| Formula | Symmetry | Case | Theory | Remark | Atomic volume [Å3/atom] | observed |
|---|---|---|---|---|---|---|
| ordered Ga0.75Al0.25P0.25As0.75 | Pmm2 | +1% biaxial strain in the (001) plane | mBEEF | doubtful: the cell may not be fully relaxed | 23 | - |
| Mg5Rh4Hg2 | R-3m | - | r2SCAN meta-GGA | - | 16 | - |
| Y2CTe | R3m | - | r2SCAN meta-GGA | - | 22 | - |
| Cu3Mg2TaO6 | C2/m | - | r2SCAN meta-GGA | - | 12 | - |
| Cs4Au7Sn2 | R-3m | - | r2SCAN meta-GGA | - | 32 | volume = 30.41 Å³/atom (diffraction) |
| Cm6HfO12 | R-3 | - | r2SCAN meta-GGA | - | 15 | - |
| Gd1.25Y0.75WO6 | P2_12_12_1 | random mixed crystal | r2SCAN meta-GGA | - | 13 | - |
| Fe3CoPd2 | P2/m | - | DFT (PBEsol) | - | 12 | - |
| MgHfPtZn | P4_2/mmc | - | DFT (PBEsol) | - | 17 | - |
| Cd4S2SeTe | R3m | - | PET-OMAD-S (machine-learned potential) | - | 28 | - |
| TaSi2C3 | P3m1 | at 6 GPa | DFT (PBEsol) | - | 11 | - |
| Fr2Te | Fm-3m | - | r2SCAN+rVV10 | - | 61 | - |
| La2Mg16Rh | R3m | - | r2SCAN meta-GGA | - | 24 | - |
| BaHfBi2 | R-3m | -2% biaxial strain in the (0001) plane | r2SCAN+SOC | - | 33 | - |
| Sr2Zn7Ga | P-4m2 | - | r2SCAN meta-GGA | - | 20 | - |
| KPb2(CO3)2F | P6_3/mmc | - | r2SCAN+rVV10 | - | 14 | volume = 14.12 Å³/atom (296 K, diffraction) |
| K2PdRh2O6 | C2/m | - | r2SCAN meta-GGA | - | 14 | - |
| LaAu3In | Cmcm | - | r2SCAN meta-GGA | - | 23 | - |
| SiAs4Te7 | P-3m1 | - | r2SCAN meta-GGA | - | 28 | - |
| Ni3Au | P6_3/mmc | - | HSEsol | doubtful | 13 | - |
| NaGeN | P6_3mc | - | HSE06 hybrid DFT | - | 14 | - |
| PdTe2 | P-3m1 | - | rev-vdW-DF2 | - | 25 | volume = 23.90 Å³/atom (113 K, diffraction) |
| Rb4Pr3NpS8 | R-3m | - | r2SCAN+rVV10 | - | 29 | - |
| Ca4PdPtAu2P4 | Imm2 | - | DFT (PBEsol) | - | 20 | - |
| Mg3Hg4Se7 | R3m | R3m order with 29% unlike pairs | r2SCAN+D3(BJ) | - | 28 | - |
| Sr2Ca2As2S | I4/mmm | - | PET-OMat-S (machine-learned potential) | - | 31 | - |
| YBiO4 | P2/c | - | r2SCAN meta-GGA | - | 13 | - |
| NaBiGeCl6 | P4_2nm | - | r2SCAN+rVV10 | - | 27 | - |
| Sc4AuC2 | Cmcm | - | r2SCAN meta-GGA | - | 17 | - |
| YScCuAg | F-43m | - | DFT (PBEsol) | - | 20 | - |
| SrCu2O2 | I4_1/amd | +1.5% biaxial strain in the (110) plane | PET-OMAD-S (machine-learned potential) | - | 14 | - |
| AgAlSe2 | P3m1 | -1.5% uniaxial strain along [1-100] | r2SCAN meta-GGA | - | 21 | unstrained AgAlSe2 (I-42d): volume = 23.83 Å³/atom (diffraction) |